sphalerite (zinc monosulfide); GW (G₀W₀@PBEsol); theoretical lowest direct bandgap 3.380 eV; vs expt.: band gap 3.68 eV (cubic, 298 K)
Mg2Si in Fm-3m; HSE06@PBE; theoretical lowest direct bandgap 2.561 eV; vs expt.: smallest direct gap 2.17 eV (roughly, at 77 K, by reflectivity)
BeHfF<sub>6</sub> in Cmcm; r2SCAN; ε<sub>∞</sub> 2.04; frequency of the lowest Γ-point optical mode -73 cm⁻¹; highest zone-centre phonon wavenumber with the longitudinal-optical (LO) correction 951 cm⁻¹
In<sub>2</sub>WO<sub>4</sub> in I-42d; PBE; ρ 4.91 g/cm^3; E<sub>coh</sub> per atom 5.22 eV per atom
CdPbSSe in R3m; PW91; atomic volume 32.4 Å^3/atom
ordered ZnS<sub>0.5</sub>Te<sub>0.5</sub> in R3m, uniaxial strain ∥ [0001]: -0.5%; GLLB-SC; conduction-band effective mass 0.17 m0
Ra<sub>2</sub>SeBr<sub>2</sub> in P-3m1; r2SCAN+rVV10; formation energy from the elements -2.34 eV per atom
Y<sub>2</sub>O<sub>2</sub>(O<sub>2</sub>) in C2/m, gap: HSE06, wavelength: 589, thickness: 500; r2SCAN+rVV10 with independent particles and HSE06's gap; polarization anisotropy of the absorption onset 0.07 eV; linear absorption coefficient at a wavelength of 589 nm 0.00 per μm; independent-particle electronic dielectric constant 3.67; Abbe number (ν<sub>d</sub>) 48.1